DFT results

tetragonal rutile stannic oxide, uniaxially strained by -1.5% along [110]
functional: DFT-PBEsol
remark: without LO-TO splitting
highest phonon wavenumber at q = 0 (without LO–TO splitting): 750 cm⁻¹
measured: unstrained SnO2 (rutile, P42/mnm): highest zone-centre phonon 779.5 cm⁻¹ (powder, 80 K, Raman spectroscopy)

cubic MgZrIrIn (F-43m, No. 216)
functional: DFT (LDA)
remark: without LO-TO splitting
highest phonon wavenumber at q = 0 (without LO–TO splitting): 303 cm⁻¹

cubic Hf3Sn (Pm-3m, No. 221)
functional: DFT-r2SCAN
remark: without LO-TO splitting
highest phonon wavenumber at q = 0 (without LO–TO splitting): 158 cm⁻¹

monoclinic RbSb3Se5 (P21/c, No. 14)
functional: r²SCAN+rVV10
remark: without LO-TO splitting
highest phonon wavenumber at q = 0 (without LO–TO splitting): 228 cm⁻¹

tetragonal Ag2Zn (I4/mmm, No. 139)
functional: DFT-r2SCAN
remark: without LO-TO splitting
highest phonon wavenumber at q = 0 (without LO–TO splitting): 167 cm⁻¹

orthorhombic CuInHfSe2S (Cmcm, No. 63)
functional: DFT-r2SCAN
remark: without LO-TO splitting
highest phonon wavenumber at q = 0 (without LO–TO splitting): 322 cm⁻¹

PdF3 (P321)
functional: DFT-r2SCAN
remark: without LO-TO splitting
highest phonon wavenumber at q = 0 (without LO–TO splitting): 548 cm⁻¹

cubic TaWTiRu (F-43m, No. 216)
functional: DFT (LDA)
remark: without LO-TO splitting
highest phonon wavenumber at q = 0 (without LO–TO splitting): 293 cm⁻¹

Ag3Sc(AsO4)2 (C2/m)
functional: DFT-r2SCAN
remark: has imaginary modes; without LO-TO splitting
highest phonon wavenumber at q = 0 (without LO–TO splitting): 854 cm⁻¹

hexagonal MgCdSSe (P63mc, No. 186)
functional: DFT-HSE06
remark: without LO-TO splitting
highest phonon wavenumber at q = 0 (without LO–TO splitting): 345 cm⁻¹

RbLaO2 (R-3m)
functional: DFT-r2SCAN
remark: without LO-TO splitting
highest phonon wavenumber at q = 0 (without LO–TO splitting): 418 cm⁻¹

Li2TiCl6 (R-3)
functional: rVV10
remark: without LO-TO splitting
highest phonon wavenumber at q = 0 (without LO–TO splitting): 363 cm⁻¹

monoclinic Ba2Mg3F10 (C2/m, No. 12)
functional: DFT-r2SCAN
remark: without LO-TO splitting
highest phonon wavenumber at q = 0 (without LO–TO splitting): 537 cm⁻¹

quartz-type germania, -1.5% biaxial strain parallel to (0001)
functional: DFT-PBEsol
remark: without LO-TO splitting
highest phonon wavenumber at q = 0 (without LO–TO splitting): 900 cm⁻¹
measured: unstrained GeO2 (P3121): highest zone-centre phonon 960 cm⁻¹ (Raman)

NaMgCl3 (R-3)
functional: DFT-r2SCAN
remark: without LO-TO splitting
highest phonon wavenumber at q = 0 (without LO–TO splitting): 310 cm⁻¹

Rb2TaBr2I4 (I4/mmm)
functional: SevenNet-l3i5 (machine-learned potential)
remark: without LO-TO splitting
highest phonon wavenumber at q = 0 (without LO–TO splitting): 189 cm⁻¹

LiFeAs (P4/nmm)
functional: DFT-r2SCAN
remark: without LO-TO splitting
highest phonon wavenumber at q = 0 (without LO–TO splitting): 331 cm⁻¹
measured: highest zone-centre phonon 328 cm⁻¹ (tetragonal 111-type, single crystal, 300 K, polarised Raman scattering)

monoclinic GeIBr2 (C2/m, No. 12), pressure: 4 GPa
functional: rVV10
remark: without LO-TO splitting
highest phonon wavenumber at q = 0 (without LO–TO splitting): 307 cm⁻¹

tetragonal MnFe2Al3 (P4/mmm, No. 123)
functional: PET-OMat-S (machine-learned potential)
remark: without LO-TO splitting
highest phonon wavenumber at q = 0 (without LO–TO splitting): 342 cm⁻¹

delafossite YCuO2 (R-3m, No. 166), -1% biaxial strain parallel to (11-20)
functional: DFT-PBEsol
remark: without LO-TO splitting
highest phonon wavenumber at q = 0 (without LO–TO splitting): 691 cm⁻¹

monoclinic ordered Ga0.5Al0.5N (Cm, No. 8), uniaxially strained by +0.75% along [100]
functional: DFT-r2SCAN
remark: without LO-TO splitting
highest phonon wavenumber at q = 0 (without LO–TO splitting): 720 cm⁻¹

trigonal Sr3FeNb2O9 (P-3m1, No. 164)
functional: DFT-PBEsol
remark: without LO-TO splitting
highest phonon wavenumber at q = 0 (without LO–TO splitting): 791 cm⁻¹

AlTiTaO6 (P42nm)
functional: DFT-r2SCAN
remark: has imaginary modes; without LO-TO splitting
highest phonon wavenumber at q = 0 (without LO–TO splitting): 862 cm⁻¹

monoclinic Sn4PbGeSi2 (Cm, No. 8), +1.5% biaxial strain parallel to (001)
functional: DFT-PBEsol
remark: without LO-TO splitting
highest phonon wavenumber at q = 0 (without LO–TO splitting): 343 cm⁻¹